Simulation summary

DFT (r2SCAN) gives orthorhombic CoIr5 (Cmmm) a max. atomic moment of 2.03 Bohr magnetons, a spontaneous magnetization of 0.00 T, a magnitude of the spin polarization at the Fermi level of 0.00 % and a lowest energy among non-FM spin configurations, referenced to FM of -145 meV per magnetic atom.
r2SCAN+rVV10 predicts that tetragonal Cu3O5Sn2 (P4/nmm) has a max. atomic moment of 0.63 Bohr magnetons, a spontaneous magnetization of 0.00 T and a lowest energy among non-FM spin configurations, referenced to FM of -43 meV per magnetic atom.
r2SCAN+U gives monoclinic Mn3Ni11O16 (C2/m) a max. atomic moment of 4.17 Bohr magnetons, a spontaneous magnetization of 0.36 T and a lowest energy among non-FM spin configurations, referenced to FM of -89 meV per magnetic atom.
DFT (r2SCAN) gives monoclinic O5Ru2Zr (P21/c) a max. atomic moment of 1.02 Bohr magnetons, a spontaneous magnetization of 0.00 T, a magnitude of the spin polarization at the Fermi level of 0.00 % and a lowest energy among non-FM spin configurations, referenced to FM of -22 meV per magnetic atom.
r2SCAN+U gives hexagonal Mn2Mo3O8 (P63mc) a max. atomic moment of 4.17 Bohr magnetons, a spontaneous magnetization of 0.00 T and a lowest energy among non-FM spin configurations, referenced to FM of -12 meV per magnetic atom. Experimentally, it has an ordered moment of 4.2 μB (for Mn, 2 K, neutron powder diffraction).
r2SCAN+rVV10 predicts that FeScAlCrTe6 (Cm) has a max. atomic moment of 3.37 Bohr magnetons, a spontaneous magnetization of 0.12 T and a lowest energy among non-FM spin configurations, referenced to FM of -138 meV per magnetic atom.
r2SCAN+U predicts that monoclinic ordered Na0.5Li0.5CaMnV2P3O12 (C2/m) has a max. atomic moment of 4.16 Bohr magnetons, a spontaneous magnetization of 0.00 T and a lowest energy among non-FM spin configurations, referenced to FM of -27 meV per magnetic atom.
DFT (r2SCAN) gives rhombohedral AlCFe3 (R-3m) a max. atomic moment of 2.13 Bohr magnetons, a spontaneous magnetization of 0.00 T, a magnitude of the spin polarization at the Fermi level of 0.00 % and a lowest energy among non-FM spin configurations, referenced to FM of -82 meV per magnetic atom.
r2SCAN+U gives rhombohedral CaCu3O12V4 (R-3) a max. atomic moment of 0.77 Bohr magnetons, a spontaneous magnetization of 0.06 T and a magnitude of the spin polarization at the Fermi level of 100 %.
r2SCAN+rVV10 gives Mn2Zn3Sb4 (Pm) (remark: the magnetic order is undecided) a max. atomic moment of 4.25 Bohr magnetons, a spontaneous magnetization of 0.44 T, a magnitude of the spin polarization at the Fermi level of 10 % and a lowest energy among non-FM spin configurations, referenced to FM of 0.0 meV per magnetic atom.
hybrid DFT (HSE06) gives tetragonal As2Ba2Mn2Te3Zn2 (I-4m2) a max. atomic moment of 4.27 Bohr magnetons, a spontaneous magnetization of 0.00 T and a lowest energy among non-FM spin configurations, referenced to FM of -298 meV per magnetic atom.
DFT (r2SCAN) predicts that Fe2Ga2Te5 (R-3m) has a max. atomic moment of 3.30 Bohr magnetons, a spontaneous magnetization of 0.00 T, a magnitude of the spin polarization at the Fermi level of 0.00 % and a lowest energy among non-FM spin configurations, referenced to FM of -102.1 meV per magnetic atom.
r2SCAN+U gives rutile chromium dioxide (P42/mnm) a max. atomic moment of 1.91 Bohr magnetons, a spontaneous magnetization of 0.82 T, a magnitude of the spin polarization at the Fermi level of 100 % and a lowest energy among non-FM spin configurations, referenced to FM of 167 meV per magnetic atom. When CrO2 (P42/mnm) is measured, the saturation magnetisation is 0.647 T (rutile, 293 K).
r2SCAN+U predicts that rhombohedral HgNi4O5 (R-3m) has a max. atomic moment of 1.67 Bohr magnetons, a spontaneous magnetization of 0.00 T and a lowest energy among non-FM spin configurations, referenced to FM of -78 meV per magnetic atom.
DFT (r2SCAN) gives Mg2ScV3N6 (C2/m) (remark: the magnetic order is undecided) a max. atomic moment of 0.85 Bohr magnetons, a spontaneous magnetization of 0.00 T, a magnitude of the spin polarization at the Fermi level of 0.00 % and a lowest energy among non-FM spin configurations, referenced to FM of -7 meV per magnetic atom.
DFT (r2SCAN) predicts that orthorhombic GeMnPt (Pnma) has a max. atomic moment of 4.15 Bohr magnetons, a spontaneous magnetization of 0.00 T, a magnitude of the spin polarization at the Fermi level of 0.00 % and a lowest energy among non-FM spin configurations, referenced to FM of -50 meV per magnetic atom. Measurements on GeMnPt (P-62c) find a saturation moment per atom of 1.1 μB (powder, 1.8 K, SQUID magnetometry).
r2SCAN+U+rVV10 gives Fe7O7(OH)5 (Cm) (remark: the magnetic order is undecided) a max. atomic moment of 4.02 Bohr magnetons, a spontaneous magnetization of 0.14 T and a lowest energy among non-FM spin configurations, referenced to FM of -127 meV per magnetic atom.
DFT (r2SCAN) predicts that GdRuO4 (P-1) has a max. atomic moment of 6.86 Bohr magnetons, a spontaneous magnetization of 0.55 T and a lowest energy among non-FM spin configurations, referenced to FM of -75 meV per magnetic atom.
DFT (r2SCAN) gives Fe4Co3 (R-3m) a max. atomic moment of 2.87 Bohr magnetons, a spontaneous magnetization of 2.43 T, a magnitude of the spin polarization at the Fermi level of 42 % and a lowest energy among non-FM spin configurations, referenced to FM of 155 meV per magnetic atom.
hybrid DFT (HSE06) predicts that La5P3Te (Cm) has a max. atomic moment of 0.05 Bohr magnetons and a spontaneous magnetization of 0.01 T.
r2SCAN+U gives CdMn3O4 (P-43m) a max. atomic moment of 4.04 Bohr magnetons, a spontaneous magnetization of 0.00 T and a lowest energy among non-FM spin configurations, referenced to FM of -100 meV per magnetic atom.
DFT (r2SCAN) gives Heusler Co2FeSi a max. atomic moment of 3.10 Bohr magnetons, a spontaneous magnetization of 1.59 T and a magnitude of the spin polarization at the Fermi level of 70 %. Experimentally, Co2FeSi (Fm-3m) has an ordered moment of 2.6 μB (L2_1 full Heusler, for Fe, 300 K, XMCD at L2) and a saturation magnetisation of 1.546 T (bulk).
r2SCAN+U gives monoclinic Cu16O32TcY7 (C2) (remark: the magnetic order is undecided) a max. atomic moment of 0.64 Bohr magnetons, a spontaneous magnetization of 0.00 T and a lowest energy among non-FM spin configurations, referenced to FM of -14 meV per magnetic atom.
DFT (r2SCAN) predicts that tetragonal Ba2MoO6Ta (P4/mmm) has a max. atomic moment of 1.18 Bohr magnetons, a spontaneous magnetization of 0.00 T, a magnitude of the spin polarization at the Fermi level of 0.00 % and a lowest energy among non-FM spin configurations, referenced to FM of -386 meV per magnetic atom.